r2SCAN+rVV10 gives TaScO₃S [Cm] a volume of 13.4 Å³/atom.

Experiment gives SrI2 (Pbca) a volume of 41.45 Å³/atom (diffraction). r2SCAN+D3(BJ)-ATM predicts that SrI₂ (strontium iodide) [P6̄2m] has a volume of 37.8 Å³/atom.

In the lab, Ca2GeO4 (Pnma) shows a volume of 14.46 Å³/atom (295 K, diffraction). r²SCAN gives Ca₂GeO₄ (calcium orthogermanate) [Pnma] a volume of 14.4 Å³/atom.

GGA-PBEsol predicts that MgHgZn2TeSe3 [Cm] (+1.5% biaxial strain in the (001) plane) has a volume of 26.5 Å³/atom.

r2SCAN+U predicts that CuNi2(PO4)2 [P-1] has a volume of 10.9 Å³/atom.

r²SCAN gives AlTi₇O₁₂ [P1] a volume of 10.0 Å³/atom.

In the lab, Ca2Ta2O7 (Fd-3m) shows a volume of 12.67 Å³/atom (diffraction). revPBE+D3 gives 7M-calcium pyrotantalate a volume of 13.0 Å³/atom.

r2SCAN+SOC predicts that LaAuCu4 [F-43m] has a volume of 15.8 Å³/atom.

r2SCANh predicts that Be₇Mg₃H₂₀ [Pc] has a volume of 8.5 Å³/atom.

r2SCAN+U gives inverse spinel nickel aluminate [Imma] a volume of 9.5 Å³/atom.

In the lab, CdSe (P63mc) shows a volume of 28.05 Å³/atom (diffraction). HSE gives CdSe (cadmium selenide) [P4₂/mnm] a volume of 30.5 Å³/atom.

r²SCAN predicts that CuPd₂Ca₂ [Immm] has a volume of 20.5 Å³/atom.